First-principles data

strontium gallium aluminum sulfide SrGaAlS4 (P4/nbm, No. 125) by an estimate of Ce³⁺'s light (r2SCAN+U ΔSCF and a learned potential's force constants) -> estimated ΔE_Stokes(Ce³⁺) 0.09 eV, estimated PL linewidth of each Ce(III) doublet component at room temperature 118 meV
strontium selenite (Pnma, No. 62) by an estimate of Ce³⁺'s light (PBEsol ΔSCF and a learned potential's force constants) -> estimated ΔE_Stokes(Ce³⁺) 0.49 eV, estimated PL linewidth of each Ce(III) doublet component at room temperature 283 meV